Computed values

Q: What does r2SCAN give for HfPd6Zn5 (Cmmm) (remark: metallic, and in good metals electrons carry most of the heat)?
A: The bulk over shear modulus is 2.91, the longitudinal sound speed is 4.64 km/s, the transverse sound speed is 2.25 km/s, the mean sound speed is 2.53 km/s, the Debye temperature is 308 K and the minimum lattice thermal conductivity is 0.85 W/(m K).

Task: estimate the r2SCAN result for ordered Hf1.5Zr0.5Rh (P4mm) (remark: metallic, and in good metals electrons carry most of the heat).
Answer: bulk over shear modulus 2.54, longitudinal sound speed 4.35 km/s, transverse sound speed 2.21 km/s, mean sound speed 2.48 km/s, Debye temperature 278 K and minimum lattice thermal conductivity 0.69 W/(m K)

Task: estimate the r²SCAN+rVV10 result for C16H38I2N4O2 (P-1).
Answer: bulk over shear modulus 2.10, longitudinal sound speed 3.52 km/s, transverse sound speed 1.90 km/s, mean sound speed 2.12 km/s, Debye temperature 307 K and minimum lattice thermal conductivity 0.97 W/(m K)

Q: What does r2SCAN give for Mo3NiRh4 (I4/mmm) (remark: metallic, and in good metals electrons carry most of the heat)?
A: The bulk over shear modulus is 2.15, the longitudinal sound speed is 6.35 km/s, the transverse sound speed is 3.40 km/s, the mean sound speed is 3.80 km/s, the Debye temperature is 471 K and the minimum lattice thermal conductivity is 1.3 W/(m K).

Task: estimate the r2SCAN result for BaSO4 (P2_1/c).
Answer: bulk over shear modulus 2.31, longitudinal sound speed 4.64 km/s, transverse sound speed 2.43 km/s, mean sound speed 2.72 km/s, Debye temperature 326 K and minimum lattice thermal conductivity 0.86 W/(m K)
Experiment gives BaSO4 (Pnma) a longitudinal speed of sound of 4.369 km/s (295 K, Voigt-Reuss-Hill average of measured elastic constants). Experiment gives BaSO4 (barite, Pnma) a transverse speed of sound of 2.27 km/s (isotropic polycrystal average).

Q: What does r²SCAN+rVV10 give for Ba3Sr3Sb4As2 (P-62m)?
A: The bulk over shear modulus is 1.84, the longitudinal sound speed is 3.57 km/s, the transverse sound speed is 2.00 km/s, the mean sound speed is 2.23 km/s, the Debye temperature is 198 K and the minimum lattice thermal conductivity is 0.38 W/(m K).

Q: What does r2SCAN give for L12 Ag3Au (Pm-3m) (remark: metallic, and in good metals electrons carry most of the heat)?
A: The bulk over shear modulus is 3.87, the longitudinal sound speed is 3.52 km/s, the transverse sound speed is 1.54 km/s, the mean sound speed is 1.74 km/s, the Debye temperature is 200 K and the minimum lattice thermal conductivity is 0.55 W/(m K).

Q: What does r²SCAN+rVV10 give for InTe (P-6m2)?
A: The bulk over shear modulus is 1.72, the longitudinal sound speed is 2.69 km/s, the transverse sound speed is 1.54 km/s, the mean sound speed is 1.71 km/s, the Debye temperature is 155 K and the minimum lattice thermal conductivity is 0.30 W/(m K).
When InTe (I4/mcm) is measured, the Debye temperature is 169 K (single crystal, calorimetric, T^3 term of the specific heat).